Computed values

crystal & space group & measured & functional & κL along a at 300 K (BTE, r2SCAN) [W m⁻¹ K⁻¹] & κL along b at 300 K (r2SCAN, phonon BTE) [W m⁻¹ K⁻¹] & r2SCAN BTE lattice thermal conductivity along c at 300 K [W m⁻¹ K⁻¹] & phonon mean-free-path at a normalised accumulated thermal conductivity of 0.5 at 300 K (Peierls–Boltzmann equation, r²SCAN) [nm] & mean κ_lat at 300 K with no phonon–isotope scattering (r2SCAN phonon BTE) [W m⁻¹ K⁻¹] & fractional four-phonon contribution to the inverse lifetime of heat-carrying phonons at 300 K from Boltzmann transport theory at the r2SCAN level [%] \\
\hline
trigonal PtS2 (platinum disulphide) & P-3m1, trigonal & PtS2 (P-3m1): thermal conductivity 85.6 W/(m K) (film, 4 nm, in the basal plane, 295 K, optothermal Raman) & r2SCAN+rVV10 & 126.77 & 126.77 & 4.18 & 191.2 & 88.11 & 3.9 \\
Mg3ZnS4 & P-43m & - & DFT-r2SCAN & 17.72 & 17.72 & 17.72 & 70.3 & 18.65 & 9.0 \\